## In2Po (P-3m1)
r2SCAN+rVV10 results
formation energy: -0.2 eV per atom

## La<sub>3</sub>Au<sub>4</sub>Ge<sub>4</sub> (Immm)
DFT (r2SCAN) results
magnetic moment per atom: 0.0 μ_B/atom

## Li<sub>4</sub>Bi<sub>4</sub>Cu<sub>2</sub>S<sub>9</sub> (R-3m)
r2SCAN+D4 results
formation energy: -0.7 eV per atom

## CaBi<sub>2</sub>Se<sub>2</sub>S<sub>2</sub> (R-3m)
DFT (r2SCAN) results
density: 5.84 g/cc
E<sub>hull</sub> (compound itself excluded from the hull): 17 meV atom⁻¹

## V2OF5 (P1)
r2SCAN+rVV10 results
cell volume per atom: 12 A^3/atom

## V<sub>2</sub>O<sub>5</sub> (P2<sub>1</sub>2<sub>1</sub>2<sub>1</sub>)
DFT (r2SCAN) results
calculated E<sub>g</sub> (direct): 1.96 eV
experiment: V2O5 (Pmmn): smallest direct gap 2.3 eV (powder, diffuse reflectance)

## cubic spinel CdCr<sub>2</sub>O<sub>4</sub>
DFT (r2SCAN) results
formation energy: -2.1 eV per atom

## K<sub>2</sub>PdSeS (C2/m)
r2SCAN+rVV10 results
density: 3.92 g/cc
E<sub>hull</sub> (compound itself excluded from the hull): 6 meV atom⁻¹
cohesive energy: 3.48 eV per atom